Task: estimate the r2SCAN+rVV10 result for AsO₃Tl (#163).
Answer: magnetic moment per atom 0.00 μB/atom

In the lab, GaP (F-43m) shows a hole mass of 0.67 m_e (300 K).
Task: estimate the DFT (LDA) result for zinc blende gallium(III) phosphide (#216).
Answer: hole effective mass (harmonic mean over directions) 0.197 m0

Task: estimate the DFT-PBEsol result for BBeTi (#194).
Answer: ω_log 40.4 meV and λ⟨ω²⟩ 664 meV²

Task: estimate the DFT-r2SCAN result for C₂TaTi (#123).
Answer: density of states within about 0.2 eV of the Fermi energy 0.281 states/eV per atom and average Fermi velocity 7.198 10⁵ m/s

As measured, AgBrHgS (Pmma) has a volume of 26.49 Å³/atom (diffraction).
Task: estimate the HSE06+D3 result for AgBrHgS (#51).
Answer: mean atomic volume 25.9 Å^3/atom

Q: What does DFT-PBE give for GaN₂Y (#115) (remark: without LO-TO splitting)?
A: The highest optical phonon frequency at Γ is 592 1/cm.

Task: estimate the DFT-r2SCAN result for HInS₂ (#31).
Answer: mean atomic volume 19.8 Å^3/atom

Q: What does r2SCAN+rVV10 give for BaPd₂Sb₂ (#129)?
A: The mean atomic volume is 24.2 Å^3/atom.

Q: What does DFT-HSE06 give for a (110) film of HgNa₂O₂ (~7 Å thick, outermost Hg replaced by Pb)?
A: The computed band gap is 2.35 eV.

As measured, unstrained Au (Fm-3m) has a plasma energy of 8.6 eV (Drude fit to optical data).
Task: estimate the LDA+SOC result for fcc gold (+3% (110) biaxial strain).
Answer: density of states within about 0.2 eV of the Fermi energy 0.310 states/eV per atom, average Fermi velocity 12.40 10⁵ m/s, unscreened plasma energy averaged over polarisation directions 8.508 eV and direction-averaged ρλ 8.494 10⁻¹⁶ Ω m²

Q: What does DFT-HSE06 give for MgIn₂Se₄ (magnesium indium selenide) (#227)?
A: The computed band gap is 1.83 eV.

Task: estimate the VASP (PBEsol) result for Be-doped diamond (C) grown at 1100 °C with a dopant concentration of 10^19.6 cm⁻³ (remark: an upper limit).
Answer: log₁₀ solid solubility (cm⁻³) 10.00

Measurements on HfN (Fm-3m) find a band gap of 0 eV (a metal, no gap).
Task: estimate the DFT-r2SCAN result for HfN (hafnium mononitride) (#166).
Answer: computed band gap 0.00 eV

Task: estimate the DFT-PBEsol result for Li2CN2 (I4/mmm) (+5.4% shear strain between [100] and [001]).
Answer: computed min. direct gap 3.672 eV

Q: What does DFT-PBE give for AsKS₂ (#166)?
A: The formation energy is -0.57 eV/atom.

Q: What does r2SCAN+rVV10 give for B₃Mo₂NiV (#63)?
A: The density is 8.07 g/cm3, the formation energy ΔEcp relative to the most competing phases is 5 meV atom⁻¹, the cohesive energy of the solid is 6.45 eV/atom and the N(EF) is 0.29 per eV per atom.

Task: estimate the DFT-PBEsol result for Al₂IrLi (#225).
Answer: formation energy -0.72 eV/atom

Experiment gives ZnSnSb2 (I-42d) a density of 5.752 g/cm³ (chalcopyrite, X-ray).
Task: estimate the r2SCAN+rVV10 result for ZnSnSb₂ (zinc tin antimonide) (#122).
Answer: density 5.72 g/cm3, formation energy ΔEcp relative to the most competing phases -41 meV atom⁻¹ and cohesive energy of the solid 2.77 eV/atom

Q: What does PET-OMat-S (machine-learned potential) give for a Hᵢ[0] center in cubic tantalum monocarbide (32-atom supercell, Ta-rich conditions)?
A: The formation enthalpy is 1.99 eV.

Q: What does DFT-PBE give for NiAs-type AuSn (+0.8% (112̄0) biaxial strain)?
A: The density of states within about 0.2 eV of the Fermi energy is 0.331 states/eV per atom, the average Fermi velocity is 11.41 10⁵ m/s, the E_strain is 0.870 meV atom⁻¹ and the mean biaxial stress (tension positive) is 0.665 GPa.

Task: estimate the DFT-r2SCAN result for rock salt caesium fluoride.
Answer: hole effective mass (harmonic mean over directions) 1.966 m0

Q: What does vdW-DF give for CsCl-type cobalt monoaluminide?
A: The density of states within about 0.2 eV of the Fermi energy is 0.478 states/eV per atom and the average Fermi velocity is 2.818 10⁵ m/s.

Task: estimate the DFT-HSE06 result for Mn₃TeO₆ (trimanganese tellurate) (#148) (-2.25% (112̄0) biaxial strain) (remark: not the ground state).
Answer: magnetic moment per atom 1.50 μB/atom

Q: What does r2SCAN+rVV10 give for TiBe₁₂ (titanium dodecaberyllide) (#139)?
A: The computed band gap is 0.00 eV.

Q: What does DFT-PBEsol give for ZrO₂ (zirconium oxide) (#137) (at 5 GPa)?
A: The change in cell volume is -2.489 %.

Experiment gives MgTe (phase not stated) a cohesive energy of 132 kcal/mol (four-coordinate structure). Experiment gives MgTe (wurtzite, P63mc) a density of 3.85 g/cm³.
Q: What does DFT-PBE give for NiAs-type magnesium telluride?
A: The density is 4.72 g/cm3, the formation energy ΔEcp relative to the most competing phases is 48 meV atom⁻¹ and the cohesive energy of the solid is 2.79 eV/atom.

Q: What does r2SCAN+rVV10 give for AgHgO₄V (#5)?
A: The density is 7.25 g/cm3, the formation energy ΔEcp relative to the most competing phases is 23 meV atom⁻¹ and the cohesive energy of the solid is 4.34 eV/atom.

As measured, unstrained In2O3 (cubic, Ia-3) has an electron mass of 0.3 m_e.
Q: What does DFT-PBEsol give for In₂O₃ (indium sesquioxide) (#60) (under uniaxial strain of -2.4% in the [001] direction)?
A: The electron band mass is 0.14 m0.

Q: What does DFT-r2SCAN give for CaP₄Si₂Zn (#7)?
A: The mean atomic volume is 21.3 Å^3/atom.

Task: estimate the r2SCAN+rVV10 result for As₄Cs₂Mn₇Te₂ (#35).
Answer: density 5.18 g/cm3, formation energy ΔEcp relative to the most competing phases 11 meV atom⁻¹ and cohesive energy of the solid 3.52 eV/atom

Task: estimate the DFT-PBEsol result for Sc2GaN3 (Immm).
Answer: lowest q = 0 optical phonon frequency ν_opt (minus sign if imaginary) 104.7 1/cm

When BAsO4 (I-4) at ambient pressure is measured, the volume is 11.26 Å³/atom (diffraction).
Task: estimate the DFT (LDA) result for cristobalite-type boron arsenate (at 2.5 GPa).
Answer: mean atomic volume 10.7 Å^3/atom